Calculated properties

Calculations on TiV2CN2 (space group I4mm) with r2SCAN+SOC yield a mean atomic volume of 9.0 Å³/atom. With r²SCAN, we obtain for Sr2CaLa2Ti3O12 (space group P1) a mean atomic volume of 12.9 Å³/atom. Calculations on AgNbO3 (space group R3c) with LAK yield a mean atomic volume of 12.8 Å³/atom. In the lab, AgNbO3 (Pbcm) shows a volume of 12.15 Å³/atom (292 K, diffraction). With r²SCAN, we obtain for ZrTi7Ni5 (space group Imm2) a mean atomic volume of 14.6 Å³/atom. With r2SCAN+U, we obtain for BiIn2CrO6 (space group R3, No. 146) a mean atomic volume of 12.8 Å³/atom. Calculations on Cd2OSe (space group I-42d, No. 122) with r2SCANh yield a mean atomic volume of 21.6 Å³/atom. Calculations on FrAg3S2 (space group P-3m1) with TM (remark: doubtful: it relaxed to a cell whose proportions differ from the given one's by over 8%) yield a mean atomic volume of 28.6 Å³/atom. With r2SCAN+rVV10, we obtain for KPt2Se3 (space group R-3m, No. 166) a mean atomic volume of 24.9 Å³/atom. Calculations on PbSiAs2 (space group I-42d, No. 122) with HSE06+D3 yield a mean atomic volume of 23.4 Å³/atom. Calculations on Rb2SrAs2O6 (space group C2/m, No. 12) with r²SCAN yield a mean atomic volume of 18.5 Å³/atom. With r²SCAN, we obtain for Cr2Ru5 (space group C2/c, No. 15) a mean atomic volume of 13.3 Å³/atom. With HSE03+SOC, we obtain for Ta2NiPt (space group Pmm2, No. 25) (under 2 GPa pressure) a mean atomic volume of 15.1 Å³/atom. With r²SCAN, we obtain for Y2Ni4RhSi3 (space group P-4m2, No. 115) a mean atomic volume of 14.9 Å³/atom. With r²SCAN, we obtain for Bi3TiO7 (space group C2221, No. 20) a mean atomic volume of 14.0 Å³/atom. Calculations on CaPbSb2O7 (space group Imma) with r²SCAN yield a mean atomic volume of 13.3 Å³/atom. Calculations on CaRh3SnGe (space group P-6m2) with r²SCAN yield a mean atomic volume of 18.4 Å³/atom. With r²SCAN, we obtain for KAsP2O8 (space group P-3) a mean atomic volume of 13.1 Å³/atom. Calculations on C10H10FNO3S (space group P-1, No. 2) with r2SCAN+rVV10 yield a mean atomic volume of 9.8 Å³/atom. Calculations on LaZn3Al (space group I4mm, No. 107) ([110] axis strained uniaxially by +1.6%) with DFT-LDA yield a mean atomic volume of 18.7 Å³/atom. With GGA-PBEsol, we obtain for CdS (space group R3m, No. 160) a mean atomic volume of 24.7 Å³/atom. Experimentally, CdS (F-43m) has a volume of 24.81 Å³/atom (diffraction). Calculations on SiI4 (space group I-42m, No. 121) with r2SCAN+D3(BJ) yield a mean atomic volume of 43.5 Å³/atom. Experimentally, SiI4 (Pa-3) has a volume of 42.98 Å³/atom (diffraction). With GGA-PBEsol, we obtain for Au5CoCu4Bi2 (space group Cm, No. 8) (remark: not the ground state) a mean atomic volume of 16.9 Å³/atom. With r²SCAN, we obtain for In2Ta2O5 (space group P21/c, No. 14) a mean atomic volume of 15.7 Å³/atom. With HSE, we obtain for zinc-blende BP (space group F-43m) a mean atomic volume of 11.6 Å³/atom. As measured, it has a volume of 11.77 Å³/atom (diffraction). With GGA-PBEsol, we obtain for Zr3TiSe8 (space group Imm2, No. 44) a mean atomic volume of 25.0 Å³/atom. With HSE, we obtain for Si3C2Sn (space group P3m1, No. 156) a mean atomic volume of 15.1 Å³/atom. Calculations on Ba(BrO3)2 (space group Fdd2, No. 43) with r²SCAN yield a mean atomic volume of 18.1 Å³/atom. In experiments on Ba(BrO3)2 (C2/c), the volume is 17.99 Å³/atom (diffraction). With MACE-MPA-0 (machine-learned potential), we obtain for LiCa5Cd5Sn (space group Imm2) a mean atomic volume of 27.2 Å³/atom. Calculations on C12H7FeNO3S3 (space group P21, No. 4) with r2SCAN+rVV10 yield a mean atomic volume of 12.6 Å³/atom. Calculations on Na2Mg2Al(PO4)3 (space group Iba2, No. 45) with r²SCAN yield a mean atomic volume of 9.9 Å³/atom. With r²SCAN, we obtain for a random substitutional alloy of (YxGd1−x)2O3 (x = 0.375) (space group Ia-3, No. 206) a mean atomic volume of 15.4 Å³/atom. With r2SCAN+U, we obtain for Li3FeIn2O6 (space group C2/m) a mean atomic volume of 10.3 Å³/atom.